Simulation summary

Crystal & Symmetry & System & Functional & Remark & Result & measured \\
\hline
ordered Ge0.25Si0.75 & P-4m2, no. 115 & shear strain of +1.5% between the [110] and [001] directions & PBEsol & without LO-TO splitting & top zone-centre optical mode 487 cm-1 & Ge0.25Si0.75 (diamond-type random alloy, Fd-3m): highest zone-centre phonon = 502 cm⁻¹ (film, 300 K, Raman scattering) \\
B3 beryllium monosulfide & - & P = 12 GPa & GW (G0W0@PBE) & - & computed lowest direct bandgap 7.251 eV & - \\
ordered Sn0.5Si0.5O2 & P2, no. 3 & uniaxial strain ε = -1% along [010] & r²SCAN & - & distance from Si to its farthest first-shell neighbor 1.645 Å; mean transverse strain ε_trans 0.198 % & - \\
ThAl2C2 & P63/mmc, no. 194 & - & vdW-DF3-opt2 & - & E_form -0.31 eV/atom & - \\